At the r²SCAN level, LuCoB4 in Cmmm shows an average volume per atom of 9.0 Å³/atom.
At the r²SCAN level, NbSbO4 in Cc shows a volumetric mass density of 5.62 g/cc, a decomposition energy ΔE_d (compound minus competing phases) of 5 meV atom⁻¹ and an energy of cohesion of 5.69 eV atom⁻¹. In the lab, NbSbO4 (stibiocolumbite, Pna21) shows a density of 5.68 g/cm³.
At the r²SCAN level, CuPt-ordered Ga2AsP in R3m shows a formation energy from the elements of -0.48 eV atom⁻¹.
At the r²SCAN level, AgCa in Cmcm shows an average volume per atom of 26.8 Å³/atom. Measurements on it find a volume of 27.05 Å³/atom (diffraction).
According to r2SCAN+rVV10, PtZr3 in Pm-3n has a spectral width of the hyperbolic region of 0.00 eV, a CIELAB chroma of 6, a lightness in CIE L*a*b* colour space of 86, a CIE a* of -4, a CIE 1976 colour parameter b* of 4 and a smallest eigenvalue of the plasma frequency tensor of 3.91 eV.
According to HSEsol, CaAl2Si2-type Mg2BaAs2 has a calculated min. direct gap of 2.205 eV.
At the GGA-PBE level, ordered Sn0.5Ge0.5O2 (010) in Cmmm (13.3 Å slab) shows a surface electron affinity χ of 6.62 eV.
According to r²SCAN, KBaIr4Sb4 in Cmmm has a plasma energy ħω_p (r2SCAN) of 3.25 eV, a ρ(300 K) for 8 nm × 8 nm wire from r2SCAN of 77.9 μΩ cm, a Ziman resistivity ρ_e-ph at T = 77 K (r²SCAN) of 13.68 μΩ cm, a r2SCAN phonon-limited TCR at 300 K of 0.342 % per K, a Drude relaxation time at 300 K (r2SCAN) of 7.4 fs and a ratio of the largest to the smallest principal resistivity calculated with r2SCAN of 1.21.
According to r2SCAN+D4, α-NaFeO2-type potassium bismuth disulfide (remark: doubtful: it includes the strain energy of another functional's geometry) has a formation energy from the elements of -0.98 eV atom⁻¹.
At the r²SCAN level, Al2PdSr in Cmcm shows an average volume per atom of 22.5 Å³/atom.
At the GGA-PBEsol level, Ga8Pt3U3 in Immm shows a volumetric mass density of 12.49 g/cc and a DOS(E_F) of 1.79 per eV per atom.
According to LDA, ordered PbS0.5Se0.5 in P4/mmm (under biaxial strain of +2.4% in the (110) plane, other dimensions fixed) (remark: doubtful: the gap is so narrow that the bands may be crossed or inverted) has a calculated min. direct gap of 0.089 eV. As measured, unstrained PbS0.5Se0.5 (alloy, Fm-3m) has a band gap of 0.33 eV (300 K).